Calculated properties

Ta2WO7 in #14; r²SCAN+rVV10; average volume per atom: 11.7 Å^3/atom
Y2ScRhAl3Si2 in #38; r2SCAN; Y 4d PDOS at E_F (states/eV/Y atom): 0.43; Sc 3d PDOS at E_F (states/eV/Sc atom): 0.54; Rh 4d PDOS at E_F (states/eV/Rh atom): 0.28; Al 3p PDOS at E_F (states/eV/Al atom): 0.16; Si 3p PDOS at E_F (states/eV/Si atom): 0.080
C5H13Cl3N2Zn in #4, P = 8 GPa; r²SCAN+D3(BJ); average volume per atom: 8.4 Å^3/atom [expt.: C5H13Cl3N2Zn (P21) at ambient pressure: volume 11.21 Å³/atom (293 K, diffraction)]
Mg2ScSn3 in #65; LDA; average volume per atom: 21.7 Å^3/atom
K3PuF6 in #14; r²SCAN+U; average volume per atom: 19.4 Å^3/atom
Ba2CaAl2As4 in #12; PET-OMAD-S (machine-learned potential) (remark: without LO-TO splitting); highest phonon wavenumber at q = 0 (without LO–TO splitting): 362 cm⁻¹
BeCr2O4 in Pnma; r²SCAN+U; effective electron mass in the c direction: 2.1 m_0; conduction-band effective mass along b: 3.3 m_0
C21H16Cl2O in #2; r²SCAN+rVV10; calculated band gap: 1.66 eV